With SCAN, we obtain for breithauptite (NiSb) in P6_3/mmc a density of states within about 0.2 eV of the Fermi level of 0.450 states/eV per atom and a mean Fermi velocity of 7.233 10⁵ m/s.
Calculations on InCu2ScO4 in P-3m1 with LDA (remark: doubtful) yield a static dielectric constant of 10.9.
When unstrained BaF2 (fluorite, Fm-3m) is measured, the static permittivity is 7.32 (298 K). With PBE, we obtain for BaF2 in Fm-3m (constrained to the SrF2 lattice) a static dielectric constant of 5.8.
With r2SCAN+rVV10, we obtain for RbRu2O6H in Cm a largest altermagnetic splitting of 0.30 eV, a mean altermagnetic splitting of 0.081 eV and a lead of the best altermagnetic order over the best other of 0.0 meV per magnetic atom.
Calculations on a free-standing 2D crystal of rucklidgeite (Bi2PbTe4) in R-3m (2-layer-thick film) with optB88-vdW yield a cleavage energy of 0.36 J/m².
Calculations on a free-standing 2D crystal of MoSeTe (parallel-stacked bilayer with Se in the hollow position) with PBE+D3(BJ) yield a binding energy of the two layers of 0.548 J/m².
With r2SCAN+D4, we obtain for AuTeBr7 in Cm a quadrupole resonance frequency of ⁷⁹Br of 259.0 MHz.
Calculations on 2H-LiNbS2 in P63/mmc with PBEsol yield a lowest optical phonon at the zone centre (negative if imaginary) of 61.69 cm⁻¹, a mean lattice thermal conductivity at 300 K of 15.80 W/(m K), a lattice thermal conductivity across the c axis at 300 K of 21.79 W/(m K) and a mean lattice thermal conductivity at 300 K with a single isotope of each element of 16.05 W/(m K).
Calculations on LaNb3O6 in Cm with r²SCAN yield a volume of 13.7 Å³ per atom.
Calculations on TiVN in Pnma with r²SCAN yield a calculated band gap of 0.00 eV.
Calculations on KSi2N3 in C2/c with r2SCAN+rVV10 yield a density of 3.14 g/cm³, an energy above competing phases of 12 meV/atom and a cohesive energy of 5.34 eV/atom.
Calculations on ScP2 in P6/mmm with PBEsol yield an elastic constant C44 of -4.86 GPa.
Calculations on MgO2H2 in Fdd2 with r2SCAN+D3 yield a net magnetic moment of 0.00 μB per atom.
Calculations on V2NaKN4 in P4/nmm with r2SCAN+rVV10 yield a shear modulus of 43 GPa and a Young's modulus of 111 GPa.
Experimentally, LaCrO3 (perovskite, Pnma) has a density of 6.74 g/cm³. With r2SCAN+U, we obtain for LaCrO3 in R-3c a density of 6.75 g/cm³ and an energy above competing phases of -125 meV/atom.
When HgIn2S4 (Fd-3m) is measured, the smallest direct gap is 1.75 eV (optical reflection). With HSE06, we obtain for HgIn2S4 in I-42m a calculated least direct gap of 1.99 eV.